DFT results

## Cs2Ni2CoS4 (Fmmm)
r2SCAN results
calculated band gap: 0.65 eV

## Mg2S4SeZn3 (R3m, #160)
N12-SX results
calculated band gap: 3.04 eV

## Ni2Se3 (R-3m, #166)
HSE06 results
calculated band gap: 0.00 eV

## low-temperature monoclinic barium bismuthate (P2_1/c, #14)
HSE06 results
calculated band gap: 0.70 eV

## CeKPb2Se4 (P2/m, #10)
HSE06 results
calculated band gap: 1.83 eV

## Na2O6Sc2Tc (C2/m, #12)
HSE06 results
calculated band gap: 3.52 eV

## Ag2HfO9Si3 (P6_3/m, #176)
HSE06 results
calculated band gap: 4.20 eV

## MoNb2O8 (Cmm2, #35), uniaxial [010] strain of -2.4%
HSE06 results
calculated band gap: 2.71 eV

## Hf3N8TiZr3 (R-3m, #166)
HSE06 results
calculated band gap: 0.00 eV

## GeS6Te24Zn29 (C2, #5)
HSEsol results
calculated band gap: 1.76 eV

## LaNPRu (P4/nmm, #129)
r2SCAN results
calculated band gap: 0.00 eV

## CuNb4C2S4 (P3m1)
r²SCAN+rVV10 results
calculated band gap: 0.00 eV

## Al2BaHf2O8 (P-3, #147)
LDA+U results
calculated band gap: 3.98 eV

## sulvanite Cu3VS4 (P-43m)
r2SCAN results
calculated band gap: 1.19 eV
experiment: band gap 1.55 eV (powder, optical spectroscopy)

## YAg2Zn5 (Immm)
r2SCAN results
calculated band gap: 0.00 eV

## alpha-cesium perrhenate, 2 GPa
PBEsol results
calculated band gap: 4.34 eV

## Ge9Si2Sn (P-4m2, #115)
vdW-DF-cx results
remark: doubtful: the gap is so narrow that the bands may be crossed or inverted
calculated band gap: 0.10 eV

## MgMn2O8V2 (Amm2, #38)
HSE06 results
calculated band gap: 3.37 eV

## mercury(II) chloride (HgCl2) (Pnma, #62), structure relaxed with r2SCAN+rVV10
HSE06 results
calculated band gap: 4.14 eV
experiment: band gap 4.4 eV

## Bi2Ca2O5 (P2_1/c, #14)
HSE06 results
calculated band gap: 2.89 eV

## BaPtZn3 (100) surface (I4mm, #107), 4.4 Å thick
HSEsol+SOC results
calculated band gap: 0.00 eV

## BaF7W (P2_1/m, #11)
HSE06 results
calculated band gap: 1.89 eV

## Ce4US10 (I4/m)
HSE06 results
calculated band gap: 1.53 eV

## KFeO2 (Pbca)
HSE06+D3 results
calculated band gap: 4.76 eV